Calculated properties

Compound & Symmetry & Functional & Result & measured \\
\hline
spinel Cr$_2$HgS$_4$ & - & HSEsol & cell length a 10.181 Å & a = 10.256 Å (normal cubic spinel, 300 K, powder XRD) \\
Ba2YGaTe5 & Cmc21 & MS2 & cell length a 4.476 Å; lattice constant b 20.404 Å; length of lattice vector c 14.070 Å & a = 4.441, b = 20.035, c = 14.053 Å (153 K, diffraction, on the paper's own axes) \\